We ran PBEsol+DMFT on Rh2Ni2AsP (P4mm, No. 99) and found that its electronic heat capacity coefficient γ is 2.136 mJ/(mol K²).

We ran PBEsol+DMFT on Ti3CrN4 (Cmmm) and found that its electronic heat capacity coefficient γ is 24.528 mJ/(mol K²).

We ran PBEsol+DMFT on rutile vanadium(IV) oxide (VO2) and found that its electronic heat capacity coefficient γ is 21.597 mJ/(mol K²).

When TiAgAl2 (Fm-3m, No. 225) is calculated with PBEsol+DMFT, the electronic heat capacity coefficient γ is 13.020 mJ/(mol K²).

We ran PBEsol+DMFT on La2PdZnAs2O2 (P-4m2, No. 115) ((110) in-plane biaxial strain of +0.8%) and found that its electronic heat capacity coefficient γ is 10.184 mJ/(mol K²).

When MoP (molybdenum monophosphide) (P-6m2, No. 187) ((11-20) in-plane biaxial strain of +1%) is calculated with PBEsol+DMFT, the electronic heat capacity coefficient γ is 2.030 mJ/(mol K²). As measured, MoP (P-6m2) has a Sommerfeld coefficient of 2.38 mJ/(mol K²) (from the heat capacity, on a single crystal).

When IrRhZnAl(110) (F-43m, No. 216) (d_slab = 4.2 Å) is calculated with PBEsol+DMFT, the electronic heat capacity coefficient γ is 7.900 mJ/(mol K²).

When Ti2TaAl3 (Cmmm, No. 65) is calculated with PBEsol+DMFT, the electronic heat capacity coefficient γ is 10.314 mJ/(mol K²).

We ran PBEsol+DMFT on TiF (titanium(I) fluoride) (R-3m, No. 166) (at 6 gigapascals) and found that its electronic heat capacity coefficient γ is 1.668 mJ/(mol K²).

We ran PBEsol+DMFT on Ti4IrCo (P4/mmm) (+3.6% shear strain between [100] and [001]) and found that its electronic heat capacity coefficient γ is 10.650 mJ/(mol K²).

When TaV2Ni6Zn3 (Cmmm, No. 65) is calculated with PBEsol+DMFT, the electronic heat capacity coefficient γ is 23.80 mJ/(mol K²).

When Ni6Zn2Ge(10-10) (P-62m, No. 189) (d_slab = 11.7 Å) is calculated with PBEsol+DMFT, the electronic heat capacity coefficient γ is 28.620 mJ/(mol K²).